Computed values

Q: What does DFT (r2SCAN) give for orthorhombic Li2CdSnS4 [#31]?
A: The strongest IR peak position is 350 cm-1, the intensity of the strongest infrared line is 417 km/mol, the total IR intensity is 2535 km/mol and the highest polar longitudinal optical phonon frequency is 418 cm-1.

Q: What does DFT (r2SCAN) give for monoclinic CeTh2PuS4 [#10]?
A: The magnitude of ms(Ce) with SOC is 0.90 μB, the magnitude of ms(Pu) with SOC is 4.76 μB and the net spin magnetic moment including spin–orbit interaction is 5.31 μB per formula unit.

Q: What does DFT (r2SCAN) give for the Cu 2p core level of monoclinic wolframite-type copper tungstate [#13] (reference: copper, in space group 225) (remark: Divalent Cu's line probably comes out about 2 eV too low, so even the shift's sign may be wrong)?
A: The initial-state shift is -0.55 eV.

Task: estimate the r2SCAN + spin-orbit coupling result for holes in hexagonal HfAuGa [#187] (remark: The undoped crystal's own electrons and holes change the coefficient by 10 μV/K or more up to 10²¹ per cm³ at 300 K, up to 10²¹ at 600 K and up to 10²¹ at 900 K, and the second set's often at heavier doping and lower temperature too. Those values, of which some even have their sign reversed, hang on the overlap, and on giving electrons and holes the same relaxation time. HSE06 gives these bands no gap).
Answer: max. power factor/τ (T = 900 K) 0.050 ×10¹⁰ W/(m K² s)

Q: What does hybrid DFT (HSE06) give for rhombohedral Fr2KVF6 [#166]?
A: The magnitude of the largest V magnetic moment within atomic spheres is 1.56 μB.

Task: estimate the DFT (r2SCAN) result for a rhombohedral Sr2Zr7O16(0001) slab [#148] (top layer 3 O, then 3 Zr).
Answer: surface energy 1.3 J/m^2

Q: What does r2SCAN shifted to the HSE06 gap + spin-orbit coupling give for monoclinic Cs2LaBiS4 [#10]?
A: The computed absorption threshold measured from the band-gap energy is 0.33 eV, the optical absorption edge at 10 μm⁻¹ (direct transitions only) is 2.82 eV, the direct-transition absorption coefficient α(589 nm) is 0.00 per μm and the ideal solar cell efficiency for a 0.5 μm thick absorber with direct absorption only is 11.3 %.

Q: What does DFT (PBEsol) give for tetragonal WPtRu [#129] (on the lattice of WPtCu) (remark: doubtful)?
A: The ωp ∥ c is 2.718 eV.

Q: What does DFT (r2SCAN) give for a neutral Al vacancy in Ta3AlC2 [P63/mmc] (Al-rich)?
A: The formation enthalpy is 3.2 eV.

Q: What does DFT (PBEsol) give for cubic perovskite potassium niobate (+1% uniaxial strain along [001])?
A: The absorption edge at α = 10 μm⁻¹ is 2.374 eV, the reflectance (589 nm) is 24.59 %, the n(589 nm) is 2.967, the k at 589 nm is 0.031 and the n(193 nm) is 1.731.
In experiments on unstrained KNbO3 (Amm2), the refractive index is 2.33 (at 633 nm).

Task: estimate the DFT (r2SCAN) result for tetragonal ScRu4B4 [#142].
Answer: reflectance at a wavelength of 450 nm 54 %, reflectance at a wavelength of 550 nm 56 %, reflectance at a wavelength of 633 nm 57 % and reflectance at a wavelength of 650 nm 57 %

Task: estimate the Boltzmann equation in PET-MAD, on a structure that the potential relaxed and DFT didn't result for tetragonal ZnGeAs2 (zinc germanium arsenide) [#122] (temperature: 300).
Answer: MLIP-BTE fraction of phonon thermal conductivity arising from intermode tunneling at 300 K 1.36 %, fraction of the scattering of heat-carrying phonons arising from four-phonon (4ph) processes at 300 K in a Boltzmann transport calculation with a machine learning interatomic potential (MLIP) 8.4 %, phonon MFP at 50% of cumulative κL at 300 K from the Boltzmann transport equation with an MLIP 165.6 nm, κL along a at 300 K (MLIP, BTE) 21.44 W/(m·K), MLIP-based phonon thermal conductivity in the b direction at 300 K from Boltzmann transport theory 21.44 W/(m·K) and c-axis lattice thermal conductivity at 300 K from the Boltzmann transport equation with a machine-learned potential 21.47 W/(m·K)
Measurements on it find a thermal conductivity of 11 W/(m K) (300 K) and a thermal conductivity of 11.3 W/(m K) (298 K).

Q: What does r2SCAN+U+rVV10 give for Fr2MnBr4 [P21/m]?
A: The largest sphere-integrated spin magnetic moment is 4.39 μB.

Q: What does DFT (r2SCAN) give for rhombohedral CuIn4SnS8 [#160] (at 300 K) (remark: metallic, and in good metals electrons carry most of the heat; the lattice part leaves out scattering by electrons, so may be too high)?
A: The phonon thermal conductivity in the a direction inside one 100 nm grain is 1.4 W/(m·K), the κL along b in a single 100 nm grain is 1.4 W/(m·K) and the single-grain lattice thermal conductivity κl (c axis, 100 nm grain) is 1.3 W/(m·K).

Q: What does r2SCAN+rVV10 give for glassy Si29Ge23S24Se24 (remark: a learned potential made the glass; this method failed its lab check; its conductivities tend to be low)?
A: The harmonic (Allen-Feldman) thermal conductivity at 600 K is 0.220 W/(m·K).

Q: What does HSE06+D3(BJ) give for triclinic C6H8Cl6Cu2N4 [#2] (-2.4% biaxial strain in the (001) plane, other dimensions held) (remark: not the ground state)?
A: The net magnetic moment μ is 0.1 Bohr magnetons per atom.